Compound  Symmetry  Case  Functional  Remark  Calculated electronic band gap [eV]  experiment
Nd3PuN4  P2/c  -  r²SCAN  4f levels left out  0.00  -
CsCo2RhCl8  R-3  -  HSE06  -  3.01  -
LaPtInGa2  F222  -  MS-PBEl  -  0.00  -
Pd7Ge  Fm-3m  -  optPBE-vdW  -  0.00  -
Li8TaO6  P-1  -  GW (G₀W₀@r²SCAN)  -  2.43  -
MgTa2O6  Pbcn  -  HSE06  -  4.79  MgTa2O6 (P42/mnm): band gap = 4.28 eV (absorption edge in optical transmission)
Cs2H2As2O7  C2/c  -  r²SCAN  -  4.61  -
Na2CaUF8  I-4m2  -  HSE06  -  3.52  -
BaAs2Se4  Cc  -  HSE06  -  1.89  -
In6TaVO8  Pmm2  (001) in-plane biaxial strain of +1.6%  HSE06  -  1.99  -
TiCoNiGa  F-43m  -  r²SCAN  -  0.00  -
SrCaZn  I4mm  -  r²SCAN  -  0.00  -